Sr2ZnAs in Amm2 was studied in r²SCAN+rVV10, where its optical absorption per unit volume of a small spherical particle in water between 400 and 700 nm equals 14 μm²/μm³ and its optical absorption per unit volume of a small spherical particle in water between 700 and 1350 nm equals 8.3 μm²/μm³.

Within MS2, CuCo₂Al₃ in P4/mmm, tetragonal (remark: doubtful: it includes the strain energy of another functional's geometry) is found to have an E_f of -0.5 eV atom⁻¹.

LaRh₂Ga₂ in P4/nmm, tetragonal was studied in PET-OMat-S (machine-learned potential), where its single-crystal elastic constant C44 equals 21.46 GPa, its VRH Poisson's ratio equals 0.397, its polycrystalline P-wave velocity equals 4.150 km s⁻¹, its shear sound speed (polycrystalline) equals 1.714 km s⁻¹ and its elastic Debye temperature θ_D equals 215.4 K. In the lab, it shows a Debye temperature of 220 K (polycrystal, calorimetric, relaxation calorimetry).

Within DFT-r2SCAN, the Pt/GaAs junction with both sides (001)-oriented (remark: an idealized interface; this method failed its lab check on Si and Ge) is found to have a barrier height for electrons (Φ_B,n) of 0.59 eV and a hole barrier height of 0.37 eV.

Electrons in YbMg2Sb2 in P-3m1 was studied in HSE06+SOC, where its largest ratio of power factor to scattering time at 300 K equals 12 ×10¹⁰ W/(m K² s), its largest ratio of power factor to scattering time at 600 K equals 37 ×10¹⁰ W/(m K² s) and its largest ratio of power factor to scattering time at 900 K equals 68 ×10¹⁰ W/(m K² s).

Within DFT-r2SCAN, AlF₃ in Cmcm, orthorhombic is found to have a theoretical smallest direct band-gap energy E_g,dir of 8.91 eV. Experiment gives AlF3 (R-3c) a band gap of 11.0 eV (approximate value).

Within DFT-r2SCAN, MgHfZnGa in Pmmm (+2.25% biaxial strain in the (010) plane, other dimensions held) is found to have a min. optical phonon freq. at Γ (imag. as negative) of 111.4 1/cm.

Within DFT-HSE06, a (105)-oriented Ca₅Se₄S surface in Immm, orthorhombic (top layer Ca₅Se₄S, then Ca₅Se₄S, from the bulk band edges) is found to have a surface IP of 5.2 eV.

A rhodium-on-zinc substitution in ZnInGaO₄ in R3m, rhombohedral was studied in r²SCAN with HSE06 band edges (remark: further charges may be stable), where its trap level E_t − E_v (+2/+3) equals 0.84 eV, its trap depth E_c − E_t (+2/+3) equals 2.17 eV, its trap level E_t − E_v (+1/+2) equals 1.41 eV, its trap depth E_c − E_t (+1/+2) equals 1.60 eV and its trap depth E_c − E_t (0/+1) equals 0.03 eV.

Sc₃InSe₄ in Pm, monoclinic was studied in r²SCAN+rVV10, where its mean atomic volume equals 23 Å³ per atom.

TcOCl₄ in P2₁/c, monoclinic was studied in r²SCAN+rVV10, where its E_hull equals 0.0 meV/atom, its cohesive energy per atom equals 3.46 eV atom⁻¹ and its D_calc equals 3.03 g/cc.

Sr6ScGa(BO3)6 in R-3 was studied in r²SCANh, where its theoretical smallest direct band-gap energy E_g,dir equals 6.44 eV, its D_calc equals 4.36 g/cc and its energy above the lowest-energy combination of other phases equals -11 meV/atom.

Within DFT-r2SCAN, Y₅GeAs₄ in I4/m, tetragonal is found to have a stiffness coefficient c16 of 21.1 GPa.

Within HSEsol, Ir₂Si₃S in P2₁, monoclinic is found to have a mean atomic volume of 15 Å³ per atom.

Ta₄Nb₂C₃P₃ in C2/c, monoclinic was studied in DFT-r2SCAN, where its EFG tensor eigenvalue V_zz for Nb equals -0.83 ×10²¹ V/m², its quadrupole asymmetry parameter for niobium equals 0.05, its Nb quadrupolar coupling magnitude equals 6.46 MHz and its highest nuclear quadrupole resonance frequency of niobium equals 1.08 MHz.

Pb₃Se₂Cl₂ in C2/m, monoclinic was studied in r²SCAN shifted to the HSE06 gap+SOC, where its theoretical absorption edge offset above E_g equals 0.02 eV, its optical absorption edge at 10 μm⁻¹ (direct transitions only) equals 2.06 eV, its direct absorption coefficient at 589 nm equals 14 per μm and its ideal solar conversion efficiency of a 0.5 micron thick PV cell without phonon-assisted absorption equals 31.9 %.